InSSc<sub>3</sub>Te<sub>5</sub> [Cm] | BEEF-vdW | hole effective mass m<sub>h</sub>* harmonically averaged over directions 0.539 mₑ
B<sub>4</sub>HoV [Pbam] | r2SCAN | g(E<sub>F</sub>) 0.17 per eV per atom
SbSeTeTl [R3m] | LDA (remark: doubtful: the gap is so narrow that the bands may be crossed or inverted) | theoretical direct band gap 0.115 eV
C<sub>2</sub>Ge<sub>2</sub>TiV<sub>3</sub> [P3m1] | HSE03 | volume 11.9 Å3/atom
Ca<sub>11</sub>InSb<sub>9</sub> [Iba2] | HSE06 | theoretical E<sub>gap</sub> 1.36 eV
Cs2CuAuI6 [I4/mmm] | r2SCAN+rVV10 | hull distance 0.0 meV per atom | cohesive energy of the solid 2.65 eV/atom | ρ<sub>calc</sub> 5.48 g/cm3 | formation energy per atom including spin-orbit coupling -0.818 eV/atom
orthorhombic Pd<sub>3</sub>S(110) on top of cubic GaN(110) | r2SCAN+rVV10 with HSE06 band edges (remark: this method failed a lab check: a barrier's change between two metals on one substrate) | n-type SBH 1.30 eV | p-type SBH 1.70 eV
AlCaIrZr [F-43m] | MACE-MPA-0 (machine-learned potential) (remark: without LO-TO splitting) | highest phonon wavenumber at q = 0 (without LO–TO splitting) 303 cm^-1
Ag<sub>2</sub>Ca<sub>3</sub>F<sub>8</sub> [P2/m] | r2SCAN shifted to the HSE06 gap | refractive index at 589 nm in a direction 21° from the a axis 1.47 | n<sub>b</sub>(589 nm) 1.48 | n at 589 nm along the indicatrix axis 58° from the crystallographic c axis 1.49
Br<sub>7</sub>Cs<sub>2</sub>Ge<sub>2</sub>Rb [C2/m] | r2SCAN+rVV10 | cesium electric field gradient (V<sub>zz</sub>) -1.61 ×10²¹ V/m² | quadrupole asymmetry parameter for cesium 0.27 | magnitude of C<sub>Q</sub>(Cs) 0.133 MHz | max. NQR freq. (Cs) 0.028 MHz | rubidium electric field gradient (V<sub>zz</sub>) 0.57 ×10²¹ V/m² | quadrupole asymmetry parameter for rubidium 0.27
Se<sub>3</sub>Y<sub>2</sub> [Fddd] | r2SCAN+SOC | S<sub>undoped</sub>(900 K) with DOS scattering -366 μV/K
CuHg2BS4 [I-4], Si on B's site | r2SCAN with HSE06 band edges (remark: further charges may be stable) | ε(0/+1) − E<sub>v</sub> 1.25 eV | E<sub>c</sub> − ε(0/+1) 0.01 eV
CCoNi₂Sc [P4/mmm] | r2SCAN | number of 2p electrons per carbon atom in filled states 3.7 | centre of gravity of the occupied C 2p states with respect to the Fermi energy -5.48 eV
AlLa<sub>2</sub>P<sub>3</sub> [C2/c] | r2SCAN | shear elastic modulus 36.7 GPa | elastic modulus 93.9 GPa | ν 0.28 | ρ<sub>calc</sub> 4.51 g/cm3 | bulk modulus −V(∂P/∂V) 68.9 GPa | elastic anisotropy (universal index) 0.45
MoTeSe [P-3m1] | r2SCAN+rVV10 | bulk layer spacing d 6.83 Å | minimum interlayer atom–atom distance 3.75 Å
Ru<sub>6</sub>TaV<sub>5</sub> [Cmmm] | r2SCAN | average volume of tantalum atoms by Bader partitioning 12.8 Å3 | average volume of vanadium atoms by Bader partitioning 9.5 Å3 | average volume of ruthenium atoms by Bader partitioning 17.8 Å3
MnNi<sub>2</sub>Zn<sub>2</sub> [C2/m] | r2SCAN | absorptive part of the interband relative permittivity at 3 eV 12 | absorptive part of the interband relative permittivity at 5 eV 6.2
usovite-type Ba<sub>2</sub>CaCuF<sub>14</sub>V<sub>2</sub> | r2SCAN+U | electron density-of-states effective mass 20 mₑ | conduction-band effective DOS at 300 K 2.3e+21 cm^-3 | gap to the next-higher conduction band in the same spin channel 0.00 eV | energy offset to the CBM of the other spin channel 2.00 eV | m<sub>dh</sub>* 19 mₑ | hole effective density of states (Nv) at 300 K 2.1e+21 cm^-3
AsBrCdHg [Pmma] | r2SCAN+rVV10 | ρ<sub>calc</sub> 6.38 g/cm3 | formation energy with respect to competing phases 27 meV per atom | cohesive energy of the solid 2.07 eV/atom
At<sub>2</sub>AuK<sub>5</sub>O<sub>2</sub> [Pbam] | r2SCAN+rVV10 | hull distance 0.0 meV per atom | ρ<sub>calc</sub> 5.02 g/cm3 | formation energy per atom including spin-orbit coupling -1.285 eV/atom
F<sub>6</sub>IrZn [P-31c] | r2SCAN | band gap pressure coefficient -10.1 meV/GPa | theoretical dE_g/d ln V 0.47 eV | theoretical dE_g^dir/d ln V 0.47 eV | log-log slope of magnetic moment versus volume 0.05 | bulk modulus −V(∂P/∂V) 47.0 GPa
thortveitite-type Lu<sub>2</sub>O<sub>7</sub>Si<sub>2</sub> | HSE06 | theoretical E<sub>gap</sub> 6.54 eV; vs expt.: optical gap = 7.15 eV (10 K, exciton peak in synchrotron VUV luminescence excitation)
O<sub>2</sub>Zr<sub>3</sub> [Cm] | r2SCAN | volume 14.7 Å3/atom
Pb5Zr4TiO15 [Cm] | r2SCAN with HSE06 band edges (remark: only lower bounds) | n-type Fermi-level limit below the conduction band edge 1.29 eV
Rh<sub>7</sub>Sn<sub>3</sub> [C2/m] | r2SCAN | Rh 4d PDOS at E<sub>F</sub> (states/eV/Rh atom) 0.70 | Sn 5s PDOS at E<sub>F</sub> (states/eV/Sn atom) 0.054 | Sn 5p PDOS at E<sub>F</sub> (states/eV/Sn atom) 0.10
ordered Hf<sub>0.5</sub>Zr<sub>0.5</sub>Zn(210) surface [Fm-3m] | r2SCAN | work function Φ 3.99 eV
La2Ag3Zn4Ga [P-4m2] | r2SCAN | formation energy -0.31 eV/atom
Ba<sub>3</sub>Cu<sub>2</sub>O<sub>5</sub>S<sub>2</sub>Sc<sub>2</sub> [I4/mmm] | r2SCAN | single-crystal elastic constant C11 172 GPa | single-crystal elastic constant C12 90.4 GPa | single-crystal elastic constant C13 62.3 GPa | single-crystal elastic constant C33 105 GPa | single-crystal elastic constant C44 55.2 GPa | single-crystal elastic constant C66 70.3 GPa
Au<sub>5</sub>Bi<sub>2</sub>Ge [Cm] | r2SCAN | absorptive part of the interband relative permittivity at 0.5 eV 112 | absorptive part of the interband relative permittivity at 0.75 eV 74 | absorptive part of the interband relative permittivity at 1 eV 56 | absorptive part of the interband relative permittivity at 1.25 eV 48 | absorptive part of the interband relative permittivity at 1.5 eV 36 | absorptive part of the interband relative permittivity at 2 eV 30
PtSe<sub>5</sub>Ta [Cmcm], atomically thin sheet, 1L | N12-SX (remark: doubtful) | D(E) averaged from about 0.2 eV below to about 0.2 eV above E<sub>F</sub> 0.131 states/eV per atom
ClFeLiMoO<sub>4</sub> [P2<sub>1</sub>/m] | r2SCAN+U | Mo–O nearest-neighbor distance 1.74 Å | Fe–O nearest-neighbor distance 2.02 Å | Li–O nearest-neighbor distance 2.08 Å | Fe–Cl nearest-neighbor distance 2.50 Å
Bi<sub>2</sub>Cu<sub>2</sub>LaO<sub>4</sub>S<sub>2</sub> [I4/mmm] | r2SCAN+rVV10 | La 5d PDOS at E<sub>F</sub> (states/eV/La atom) 0.009 | La 4f PDOS at E<sub>F</sub> (states/eV/La atom) 0.002 | Bi 6s PDOS at E<sub>F</sub> (states/eV/Bi atom) 0.023 | Bi 6p PDOS at E<sub>F</sub> (states/eV/Bi atom) 0.039 | Cu 3d PDOS at E<sub>F</sub> (states/eV/Cu atom) 0.83 | O 2p PDOS at E<sub>F</sub> (states/eV/O atom) 0.021